First-principles data

1. Sr2FeAuS4 (#25): PET-OMat, harmonic, on a structure that the potential relaxed and DFT didn't first phononic band gap edge ratio from a machine-learned interatomic potential (upper/lower, 1 when there is no gap) 1.04, ZPE (MLIP) 31.1 meV per atom, vibrational entropy at 298 K from a machine-learning potential 293.6 J/(mol K)
2. Al3AsSe3 (Cm): r2SCAN+rVV10 isochoric heat capacity C_V at T = 50 K 46.2 J/(mol K), isochoric heat capacity C_V at T = 100 K 90.3 J/(mol K), isochoric heat capacity C_V at T = 200 K 137.9 J/(mol K), isochoric heat capacity C_V at T = 298 K 155.4 J/(mol K), isochoric heat capacity C_V at T = 600 K 169.4 J/(mol K), isochoric heat capacity C_V at T = 1000 K 172.9 J/(mol K)
3. TaAs2 (#12): PET-OMAD-S (machine-learned potential) wavenumber of the lowest-lying optical phonon at the Brillouin zone centre (negative if imaginary) 121.9 cm^-1, linear CTE α_avg (300 K) 6.800 ppm/°C, macroscopic Grüneisen parameter at 300 K 1.234, isobaric heat capacity at 300 K 70.83 J/(mol K), S_298.15 94.26 J/(mol K)
4. BeCdSi2As4 (#82): DFT (r2SCAN) vib. entropy (50 K) 23.2 J/(mol K), vib. entropy (100 K) 70.4 J/(mol K), vib. entropy (200 K) 156.8 J/(mol K), vib. entropy (298 K) 221.6 J/(mol K), vib. entropy (600 K) 351.2 J/(mol K), vib. entropy (1000 K) 451.2 J/(mol K)
5. FeCo3 (#123): DFT (r2SCAN) specific heat capacity at 300 K 0.403 J g⁻¹ K⁻¹, molar electronic heat capacity C_e 2.0 J/(mol K)
6. GaAl2PAs2 (#156): DFT (PBEsol) S_298.15 164.40 J/(mol K)
7. K3ZrIr2O9 (#194): DFT (r2SCAN) isochoric heat capacity C_V at T = 50 K 57 J/(mol K), isochoric heat capacity C_V at T = 100 K 146 J/(mol K), isochoric heat capacity C_V at T = 200 K 250 J/(mol K), isochoric heat capacity C_V at T = 298 K 302 J/(mol K), isochoric heat capacity C_V at T = 600 K 352 J/(mol K), isochoric heat capacity C_V at T = 1000 K 366 J/(mol K)
8. YAg3Al2 (#63): DFT (r2SCAN) distance to the convex hull 105 meV per atom, cohesive energy per atom 3.55 eV atom⁻¹, density of states at the Fermi energy 0.49 per eV per atom, bare electronic specific heat coefficient γ 6.90 mJ/(mol K²), mass per unit volume 6.67 g/cm^3
9. ZrMo6P4 (#187): PBEsol+DMFT γ 19.54 mJ/(mol K²)
10. SrRh4B (#191): DFT (r2SCAN) distance to the convex hull 47 meV per atom, cohesive energy per atom 5.29 eV atom⁻¹, density of states at the Fermi energy 1.01 per eV per atom, bare electronic specific heat coefficient γ 14.34 mJ/(mol K²), mass per unit volume 9.01 g/cm^3
11. ErPdIn (#189): DFT (r2SCAN) distance to the convex hull 0.0 meV per atom, density of states at the Fermi energy 0.71 per eV per atom, bare electronic specific heat coefficient γ 5.01 mJ/(mol K²), mass per unit volume 10.16 g/cm^3
12. NaTl2RhF6 (#225): DFT (r2SCAN) isochoric heat capacity C_V at T = 50 K 83 J/(mol K), isochoric heat capacity C_V at T = 100 K 142 J/(mol K), isochoric heat capacity C_V at T = 200 K 197 J/(mol K), isochoric heat capacity C_V at T = 298 K 221 J/(mol K), isochoric heat capacity C_V at T = 600 K 241 J/(mol K), isochoric heat capacity C_V at T = 1000 K 246 J/(mol K)
13. CsYAuTe3 (#63): r2SCAN+rVV10 distance to the convex hull 50 meV per atom, cohesive energy per atom 3.83 eV atom⁻¹, density of states at the Fermi energy 0.43 per eV per atom, bare electronic specific heat coefficient γ 6.12 mJ/(mol K²), mass per unit volume 6.39 g/cm^3, DFT+SOC formation energy -1.095 eV atom⁻¹
14. Mg2MnCr3S8 (#166): DFT (r2SCAN) isochoric heat capacity C_V at T = 50 K 46 J/(mol K), isochoric heat capacity C_V at T = 100 K 150 J/(mol K), isochoric heat capacity C_V at T = 200 K 267 J/(mol K), isochoric heat capacity C_V at T = 298 K 308 J/(mol K), isochoric heat capacity C_V at T = 600 K 339 J/(mol K), isochoric heat capacity C_V at T = 1000 K 346 J/(mol K)
15. Y5Sn3S (#193): DFT (r2SCAN) distance to the convex hull 0.0 meV per atom, cohesive energy per atom 4.98 eV atom⁻¹, density of states at the Fermi energy 0.47 per eV per atom, bare electronic specific heat coefficient γ 9.90 mJ/(mol K²), mass per unit volume 5.86 g/cm^3, DFT+SOC formation energy -1.275 eV atom⁻¹
16. BaFeCoP2 (#119): PBEsol+DMFT γ 5.575 mJ/(mol K²)
17. YMo2N5 (#59): PET-MAD, harmonic, at constant volume, on a structure that the potential relaxed and DFT didn't lattice specific heat C_v at 298 K (harmonic phonons, ML potential) 145.6 J/(mol K)
18. Nb3Au2 (#139): DFT (r2SCAN) isochoric heat capacity C_V at T = 50 K 43.5 J/(mol K), isochoric heat capacity C_V at T = 100 K 88.0 J/(mol K), isochoric heat capacity C_V at T = 200 K 113.5 J/(mol K), isochoric heat capacity C_V at T = 298 K 119.5 J/(mol K), isochoric heat capacity C_V at T = 600 K 123.5 J/(mol K), isochoric heat capacity C_V at T = 1000 K 124.0 J/(mol K)
19. melt-quenched amorphous Ge21As20S59: r2SCAN+rVV10 (remark: a learned potential made the glass) lattice vibrational entropy at 300 K 3.84 k_B per atom, zero-point energy 40.1 meV per atom
20. Rh2Zn (#8): DFT (r2SCAN) distance to the convex hull 78 meV per atom, cohesive energy per atom 4.33 eV atom⁻¹, density of states at the Fermi energy 0.86 per eV per atom, bare electronic specific heat coefficient γ 6.06 mJ/(mol K²), mass per unit volume 11.01 g/cm^3
21. Ge(SeO3)2 (#205): DFT (r2SCAN) vib. entropy (50 K) 12.6 J/(mol K), vib. entropy (100 K) 44.1 J/(mol K), vib. entropy (200 K) 110.7 J/(mol K), vib. entropy (298 K) 168.3 J/(mol K), vib. entropy (600 K) 297.9 J/(mol K), vib. entropy (1000 K) 405.0 J/(mol K)
22. RbRhUS3 (#63): DFT (r2SCAN) distance to the convex hull 18 meV per atom, cohesive energy per atom 4.82 eV atom⁻¹, density of states at the Fermi energy 0.33 per eV per atom, bare electronic specific heat coefficient γ 4.68 mJ/(mol K²), mass per unit volume 6.00 g/cm^3, DFT+SOC formation energy -1.411 eV atom⁻¹
23. melt-quenched amorphous 40.8In2O3–35.2SiO2–23.9MgO (mol%): r2SCAN+rVV10 (remark: a learned potential made the glass) lattice vibrational entropy at 300 K 2.29 k_B per atom, zero-point energy 74.6 meV per atom
24. melt-quenched amorphous As35Sb31Se34: r2SCAN+rVV10 (remark: a learned potential made the glass) lattice vibrational entropy at 300 K 5.18 k_B per atom, zero-point energy 23.6 meV per atom
25. Zr (Fm-3m): DFT (PBEsol) linear CTE α_avg (300 K) 7.356 ppm/°C, macroscopic Grüneisen parameter at 300 K 1.135, isobaric heat capacity at 300 K 25.48 J/(mol K), S_298.15 43.14 J/(mol K); vs experimental value: Zr (P63/mmc): linear thermal expansion coefficient = 5.7 10⁻⁶/K (polycrystal, 298 K, CRC Handbook value), Grüneisen parameter = 1.09, heat capacity = 25.4 J/(mol K) (298.15 K, evaluated compilation); Zr (hexagonal, P63/mmc): standard entropy = 39 J/(mol K)
26. Ta7Pd6 (#166): PBEsol+DMFT γ 33.73 mJ/(mol K²)
27. V8O15 (P-1): r2SCAN+U distance to the convex hull 3 meV per atom, density of states at the Fermi energy 0.06 per eV per atom, bare electronic specific heat coefficient γ 3.2 mJ/(mol K²), mass per unit volume 4.65 g/cm^3
28. CaMgGeO4 (Pnma): DFT (r2SCAN) vib. entropy (50 K) 4.9 J/(mol K), vib. entropy (100 K) 24.5 J/(mol K), vib. entropy (200 K) 75.6 J/(mol K), vib. entropy (298 K) 122.5 J/(mol K), vib. entropy (600 K) 226.1 J/(mol K), vib. entropy (1000 K) 310.1 J/(mol K)
29. ThNiSn (F-43m): DFT (r2SCAN) vib. entropy (50 K) 14.7 J/(mol K), vib. entropy (100 K) 46.2 J/(mol K), vib. entropy (200 K) 91.2 J/(mol K), vib. entropy (298 K) 119.7 J/(mol K), vib. entropy (600 K) 171.3 J/(mol K), vib. entropy (1000 K) 209.1 J/(mol K)
30. melt-quenched amorphous As40Ge20Te40: r2SCAN+rVV10 (remark: a learned potential made the glass) lattice vibrational entropy at 300 K 5.18 k_B per atom, zero-point energy 24.0 meV per atom
31. LiFeVSe3 (#11): DFT (r2SCAN) distance to the convex hull 48 meV per atom, cohesive energy per atom 3.95 eV atom⁻¹, density of states at the Fermi energy 0.12 per eV per atom, bare electronic specific heat coefficient γ 1.68 mJ/(mol K²), mass per unit volume 5.03 g/cm^3
32. CaLaPd2Pt6B2 (#191): DFT (r2SCAN) distance to the convex hull 0.0 meV per atom, cohesive energy per atom 5.90 eV atom⁻¹, density of states at the Fermi energy 0.24 per eV per atom, bare electronic specific heat coefficient γ 6.8 mJ/(mol K²), mass per unit volume 13.41 g/cm^3, DFT+SOC formation energy -0.817 eV atom⁻¹